For tellurium, the electron affinity is 1.97 eV.

What is the electron affinity of iodine? It is 3.06 eV.